Simulation summary

With a learned potential, harmonic, on a structure that the potential relaxed and DFT didn't, we obtain for Re3SnAs6 [Fmm2] (element: Sn) a first phononic band gap edge ratio from a machine-learned interatomic potential (upper/lower, 1 when there is no gap) of 1, a zero-point energy from a machine-learned potential of 35.4 meV/atom, a vibrational entropy at 298 K by a learned potential of 294 J/(mol K), an average vibrational frequency of Sn from a machine-learning potential of 159 cm⁻¹ and a 1D u_rms (Sn, 298 K, ML potential) of 0.062 angstrom.
With PET-OMAD-S (machine-learned potential), we obtain for KLaS2 [R-3m] a lowest ω_opt(Γ) (< 0 if imaginary) of 91.13 cm⁻¹, an average linear thermal expansion coefficient at 300 K of 3.761 10⁻⁶/K, a Grüneisen parameter at 300 K of 0.295, an isobaric heat capacity at 300 K of 95.72 J/(mol K) and a S(298.15 K) of 149.60 J/(mol K).
Calculations on AlB2-type NbB2 [P6/mmm] with GGA-PBEsol yield a S(298.15 K) of 39.00 J/(mol K). As measured, it has a standard entropy of 38.1 J/(mol K) (298.15 K, low-temperature heat capacity).
With PET-OMAD-S (machine-learned potential), we obtain for D022 Al3Nb [I4/mmm, tetragonal] a lowest ω_opt(Γ) (< 0 if imaginary) of 177.0 cm⁻¹, an average linear thermal expansion coefficient at 300 K of 15.20 10⁻⁶/K, an in-plane (⊥ c) coefficient of linear thermal expansion at 300 K of 12.61 10⁻⁶/K, an αc at 300 K of 20.39 10⁻⁶/K, a Grüneisen parameter at 300 K of 2.226 and an isobaric heat capacity at 300 K of 91.08 J/(mol K).
Calculations on Rb2BaO2 [P-3m1] (element: Ba) with PET-MAD, harmonic (on a structure that the potential relaxed and DFT didn't) yield a first phononic band gap edge ratio from a machine-learned interatomic potential (upper/lower, 1 when there is no gap) of 1.24, a zero-point energy from a machine-learned potential of 27.2 meV/atom, a vibrational entropy at 298 K by a learned potential of 196.5 J/(mol K), a harmonic heat capacity at 298 K by a learned potential of 118.0 J/(mol K), an average vibrational frequency of Ba from a machine-learning potential of 84 cm⁻¹ and a 1D u_rms (Ba, 298 K, ML potential) of 0.126 angstrom.
With PBEsol, harmonic, we obtain for HInPbSr [P3m1, trigonal] (element: Sr) a ratio of upper to lower edge frequency of the lowest phonon band gap (PBEsol, 1 if no gap) of 1.24, a phonon zero-point energy (ZPE) with the PBEsol functional of 44.9 meV/atom, a phonon entropy at 298 K calculated with the PBEsol functional of 157.2 J/(mol K), a Sr-projected mean phonon frequency from PBEsol of 83 cm⁻¹, a strontium mean force constant ⟨F⟩ calculated with PBEsol of 40 N/m and a PBEsol rms displacement of Sr along one axis at 0 K of 0.0529 angstrom.
With PBEsol, harmonic, at constant volume, we obtain for Ag3K2S3Tl [Cmcm, orthorhombic] a vibrational heat capacity at 298 K from PBEsol harmonic phonon calculations of 214.2 J/(mol K).
With GGA-PBEsol, we obtain for Ga3InP4 [P-4m2, tetragonal] a lowest ω_opt(Γ) (< 0 if imaginary) of 67.51 cm⁻¹, an average linear thermal expansion coefficient at 300 K of 5.001 10⁻⁶/K, a Grüneisen parameter at 300 K of 0.692, an isobaric heat capacity at 300 K of 177.04 J/(mol K) and a S(298.15 K) of 222.80 J/(mol K).
Calculations on antifluorite GeMg2 with PET-OMAD-S (machine-learned potential) yield an average linear thermal expansion coefficient at 300 K of 20.56 10⁻⁶/K, a Grüneisen parameter at 300 K of 1.674, an isobaric heat capacity at 300 K of 71.79 J/(mol K) and a S(298.15 K) of 91.74 J/(mol K). In experiments on GeMg2 (Fm-3m), the linear thermal expansion coefficient is 15 10⁻⁶/K (300 K, quoted from Chung et al.), the Grüneisen parameter is 1.38 (high-temperature value, thermal expansion), the heat capacity is 16.62 cal/(mol K) (298 K) and the standard entropy is 86.7 J/(mol K) (298 K).
With PET-OMAD-S (machine-learned potential), we obtain for rock-salt SnTe an average linear thermal expansion coefficient at 300 K of 15.68 10⁻⁶/K, a Grüneisen parameter at 300 K of 1.550, an isobaric heat capacity at 300 K of 50.28 J/(mol K) and a S(298.15 K) of 99.94 J/(mol K). Experimentally, it has a linear thermal expansion coefficient of 21.3 10⁻⁶/K (298 K), a heat capacity of 12.422 cal/(mol K) (298 K) and a standard entropy of 98.7 J/(mol K) (298 K).
Calculations on RbK2Cd3Sb3 [P-62m] (element: K) with a learned potential, harmonic, at constant volume, on a structure that the potential relaxed and DFT didn't yield a harmonic heat capacity at 298 K by a learned potential of 219.6 J/(mol K).
With a learned potential, harmonic, at constant volume, on a structure that the potential relaxed and DFT didn't, we obtain for NaBaTeF [P4/nmm] (element: Na) a harmonic heat capacity at 298 K by a learned potential of 95.2 J/(mol K).
Calculations on PI3 [P213] with r2SCAN+rVV10, harmonic yield a ratio of upper to lower edge energy of the lowest-energy phonon gap with the r2SCAN meta-GGA (taken as 1 if gapless) of 1.42, a phonon zero-point energy computed with the r2SCAN functional of 21.7 meV/atom and a S_vib(298 K, r2SCAN) of 204.8 J/(mol K).
Calculations on GdMgOsH6 [F-43m] (element: H) with a learned potential, harmonic, on a structure that the potential relaxed and DFT didn't yield a first phononic band gap edge ratio from a machine-learned interatomic potential (upper/lower, 1 when there is no gap) of 1.07, a zero-point energy from a machine-learned potential of 138.4 meV/atom, a vibrational entropy at 298 K by a learned potential of 137.7 J/(mol K), an average vibrational frequency of H from a machine-learning potential of 1050 cm⁻¹ and a 1D u_rms (H, 298 K, ML potential) of 0.166 angstrom.
With r2SCAN with the coupling to phonons, we obtain for AlB2-type B2Sc [P6/mmm, hexagonal] a r2SCAN Sommerfeld coefficient of 2.62 mJ/(mol K²). In experiments on it, the Sommerfeld coefficient is 2.199 mJ/(mol K²).
With PET-OMAD-S (machine-learned potential), we obtain for xenotime-type AsO4Sc a lowest ω_opt(Γ) (< 0 if imaginary) of 96.66 cm⁻¹, an average linear thermal expansion coefficient at 300 K of 4.931 10⁻⁶/K, a Grüneisen parameter at 300 K of 0.815, an isobaric heat capacity at 300 K of 110.28 J/(mol K) and a S(298.15 K) of 107.10 J/(mol K).
Calculations on Ag [Fm-3m] with GGA-PBEsol yield an average linear thermal expansion coefficient at 300 K of 16.68 10⁻⁶/K, a Grüneisen parameter at 300 K of 2.445, an isobaric heat capacity at 300 K of 25.31 J/(mol K) and a S(298.15 K) of 41.22 J/(mol K). As measured, Ag (Fm-3m) has a linear thermal expansion coefficient of 19.1 10⁻⁶/K (99.95 wt% min purity), a Grüneisen parameter of 2.4 (close-packed), a heat capacity of 25.2 J/(mol K) (fcc, 293 K) and a standard entropy of 10.21 cal/(mol K) (298 K, third-law calorimetry).
Calculations on OZn [F-43m, cubic] with PET-OMAD-S (machine-learned potential) yield an average linear thermal expansion coefficient at 300 K of 3.330 10⁻⁶/K, a Grüneisen parameter at 300 K of 0.503, an isobaric heat capacity at 300 K of 40.44 J/(mol K) and a S(298.15 K) of 45.78 J/(mol K). Measurements on OZn (P63mc) find a linear thermal expansion coefficient of 6.7 10⁻⁶/K (293 to 1273 K), a Grüneisen parameter of 0.66 (298 K) and a heat capacity of 41.1 J/(mol K) (298 K). Measurements on OZn (zincite, P63mc) find a standard entropy of 43.9 J/(mol K) (298 K).
Calculations on hexagonal NiS (double counting: following, kelvin: 600) with PBEsol+DMFT at 600 K, paramagnetic yield a calculated energy gap of the paramagnetic state from dynamical mean-field theory of 0.0 eV, an effective mass enhancement from dynamical mean-field theory of 1.6, an electronic specific heat coefficient γ per formula unit from dynamical mean-field theory of 4.4 mJ/(mol K²), a largest long-time local moment (z component, paramagnetic DMFT) of 0.2 Bohr magnetons and a max. local √⟨m_z²⟩ (DMFT) of 1.11 Bohr magnetons. Experimentally, NiS (NiAs type, P63/mmc) has a Sommerfeld coefficient of 6 mJ/(mol K²) (approximate, metallic high-temperature or high-pressure phase). Experimentally, NiS (hexagonal NiAs-type, low-temperature phase, P63/mmc) has a band gap of 0.15 eV (single crystal, optical reflectivity).
Calculations on SeZn [Cmc2_1, orthorhombic] with PET-OMAD-S (machine-learned potential) yield an average linear thermal expansion coefficient at 300 K of 8.382 10⁻⁶/K, a Grüneisen parameter at 300 K of 0.906, an isobaric heat capacity at 300 K of 47.66 J/(mol K) and a S(298.15 K) of 73.16 J/(mol K). As measured, SeZn (F-43m) has a standard entropy of 16.8 cal/(mol K) (298 K). As measured, SeZn (sphalerite, F-43m) has a heat capacity of 49 J/(mol K). As measured, SeZn (zincblende, F-43m) has a linear thermal expansion coefficient of 7.7 10⁻⁶/K (300 K) and a Grüneisen parameter of 0 (low-temperature limit, from thermal expansion).
Calculations on Ir2LiTi [Fm-3m, cubic] with PBEsol, harmonic yield a ratio of upper to lower edge frequency of the lowest phonon band gap (PBEsol, 1 if no gap) of 1.58, a phonon zero-point energy (ZPE) with the PBEsol functional of 44.7 meV/atom, a phonon entropy at 298 K calculated with the PBEsol functional of 111.6 J/(mol K) and a vibrational heat capacity at 298 K from PBEsol harmonic phonon calculations of 86.8 J/(mol K).
With PET-OMAD-S (machine-learned potential), we obtain for kotulskite (PdTe) [P6_3/mmc, hexagonal] a lowest ω_opt(Γ) (< 0 if imaginary) of 83.59 cm⁻¹, an average linear thermal expansion coefficient at 300 K of 13.17 10⁻⁶/K, an in-plane (⊥ c) coefficient of linear thermal expansion at 300 K of 12.85 10⁻⁶/K, an αc at 300 K of 13.83 10⁻⁶/K, a Grüneisen parameter at 300 K of 2.253 and an isobaric heat capacity at 300 K of 49.98 J/(mol K). In the lab, it shows a heat capacity of 12.23 cal/(mol K) (298 K).
Calculations on wurtzite InSb (Cmc2₁ starting structure) with GGA-PBEsol yield a lowest ω_opt(Γ) (< 0 if imaginary) of 28.50 cm⁻¹, an average linear thermal expansion coefficient at 300 K of 4.773 10⁻⁶/K, an in-plane (⊥ c) coefficient of linear thermal expansion at 300 K of 4.359 10⁻⁶/K, an αc at 300 K of 5.600 10⁻⁶/K, a Grüneisen parameter at 300 K of 0.525 and an isobaric heat capacity at 300 K of 48.48 J/(mol K). Experiment gives InSb (F-43m) a linear thermal expansion coefficient of 5.37 10⁻⁶/K (295 K), a linear thermal expansion coefficient of 4.9 10⁻⁶/K (293 to 333 K), a Grüneisen parameter of 0.56 (high-temperature value, thermal expansion) and a heat capacity of 49.6 J/(mol K) (300 K, listed as cv).
With PET-OMat, anharmonic (SCPH), at 300 K, on a structure that the potential relaxed and DFT didn't, we obtain for ScTe3Y [Fddd, orthorhombic] (temperature: 300) a mean atomic volume at 300 K by SCPH with a machine-learned force field (MLFF) of 33.61 Å^3/atom and a vibrational entropy at 300 K from SCPH with a machine-learning potential of 215.5 J/(mol K).
Calculations on NaZnSb [P63/mmc] (element: Na) with r2SCAN, harmonic, at constant volume yield a constant-volume heat capacity at 298 K (r2SCAN, harmonic approximation) of 72.3 J/(mol K).
With GGA-PBEsol, we obtain for rock-salt ClLi [Fm-3m, cubic] an average linear thermal expansion coefficient at 300 K of 41.71 10⁻⁶/K, a Grüneisen parameter at 300 K of 1.873, an isobaric heat capacity at 300 K of 49.12 J/(mol K) and a S(298.15 K) of 57.66 J/(mol K). When it is measured, the linear thermal expansion coefficient is 43.8 10⁻⁶/K (293 K), the Grüneisen parameter is 1.69 (NaCl structure, 298 K, thermal expansion data), the heat capacity is 47.99 J/(mol K) (298 K) and the standard entropy is 59.33 J/(mol K) (298.15 K).
Calculations on H5LaPt [P2_1, monoclinic] with PET-OMat, harmonic, on a structure that the potential relaxed and DFT didn't yield a first phononic band gap edge ratio from a machine-learned interatomic potential (upper/lower, 1 when there is no gap) of 1.58, a zero-point energy from a machine-learned potential of 139.7 meV/atom and a vibrational entropy at 298 K by a learned potential of 118.3 J/(mol K).
Calculations on LiTa3Au2H4 [P4/mmm] (element: H) with a learned potential, harmonic, on a structure that the potential relaxed and DFT didn't yield a first phononic band gap edge ratio from a machine-learned interatomic potential (upper/lower, 1 when there is no gap) of 2.23, a zero-point energy from a machine-learned potential of 112.1 meV/atom, a vibrational entropy at 298 K by a learned potential of 248 J/(mol K) and an average vibrational frequency of H from a machine-learning potential of 1285 cm⁻¹.
With self-consistent phonons (a learned potential corrected by r2SCAN, on DFT's structure as the potential relaxed it when warm), we obtain for CdKSb [P6_3/mmc, hexagonal] (temperature: 600) a static frequency of the softest supercell mode at 600 K from SCPH with an r2SCAN-corrected MLIP of 21 cm⁻¹, a static-limit frequency of the lowest-lying mode that doubles the unit cell, from SCPH at 600 K with a machine-learned potential corrected to the r2SCAN level of 21 cm⁻¹, a static ω(Γ) of the lowest optical branch at T = 600 K (SCPH, ML potential corrected to r2SCAN) of 31 cm⁻¹, a SCPH anharmonicity parameter σ at T = 600 K with an interatomic potential corrected to the r2SCAN level of 0.36, a SCPH lattice vibrational free energy at 600 K (r2SCAN-corrected machine-learned force field) of -246.9 meV/atom and a SCPH phonon entropy Sph(600 K) from an ML potential with an r²SCAN correction of 194.1 J/(mol K).
Calculations on AlBaP2Rh3 [P4/nmm, tetragonal] with PBEsol, harmonic yield a ratio of upper to lower edge frequency of the lowest phonon band gap (PBEsol, 1 if no gap) of 1.18, a phonon zero-point energy (ZPE) with the PBEsol functional of 38.7 meV/atom, a phonon entropy at 298 K calculated with the PBEsol functional of 209.3 J/(mol K) and a vibrational heat capacity at 298 K from PBEsol harmonic phonon calculations of 158.2 J/(mol K).
With r2SCAN, harmonic, at constant volume, we obtain for LiAlS2 [I-42d] a constant-volume heat capacity at 298 K (r2SCAN, harmonic approximation) of 83.2 J/(mol K).
With PBEsol, harmonic, we obtain for Hf6Rh16Si7 [Fm-3m] a ratio of upper to lower edge frequency of the lowest phonon band gap (PBEsol, 1 if no gap) of 1.18, a phonon zero-point energy (ZPE) with the PBEsol functional of 34.8 meV/atom, a phonon entropy at 298 K calculated with the PBEsol functional of 914 J/(mol K) and a vibrational heat capacity at 298 K from PBEsol harmonic phonon calculations of 667 J/(mol K).